Simulation summary

According to DFT (r2SCAN), NiCu (I41/amd) has a fractional change in magnetic moment per fractional change in volume of 2.25 and a bulk modulus of elasticity of 189 GPa. At the DFT (r2SCAN) level, Y2Fe2Si2C (C2/m) shows a shortest Fe–C distance of 1.79 Å, a shortest Fe–Si distance of 2.30 Å and a shortest Y–C distance of 2.58 Å. At the r²SCAN+U+rVV10 level, Cs2LiMoBr6 (Fm-3m) shows a magnetic moment of 0.00 Bohr magnetons per atom. According to DFT (r2SCAN), AgGaS2 (R-3m) has a bulk elastic modulus of 86 GPa. In the lab, AgGaS2 (I-42d) shows a bulk modulus of 60 GPa (give or take 8, by high-pressure x-ray diffraction). At the DFT (r2SCAN) level, the (10-12) face of EuMn2As2 (P-3m1) (Mn-terminated, with As, As, Mn and Eu beneath) shows a work function of 4.50 eV. At the DFT (r2SCAN) level, SrCaGaGeN (P21/m) shows a me* (DOS) of 1.9 m_e, a CB effective density of states at 300 K of 6.8e+19 cm^-3, an energy separation to the next conduction band of 0.00 eV, an effective mass (holes) of 0.22 m_e, a DOS effective mass m*_DOS (holes) of 0.50 m_e and a valence-band effective DOS at 300 K of 8.9e+18 cm^-3. At the r²SCAN+U level, AgFe2Mo3O12 (P-1) shows a heat of formation of -1.73 eV atom⁻¹. According to DFT (r2SCAN), BaAg5Cd (I-4m2) has a shortest Ag–Ag bond length of 2.81 Å, a shortest Ag–Cd distance of 2.82 Å and a shortest Ba–Ag distance of 3.21 Å.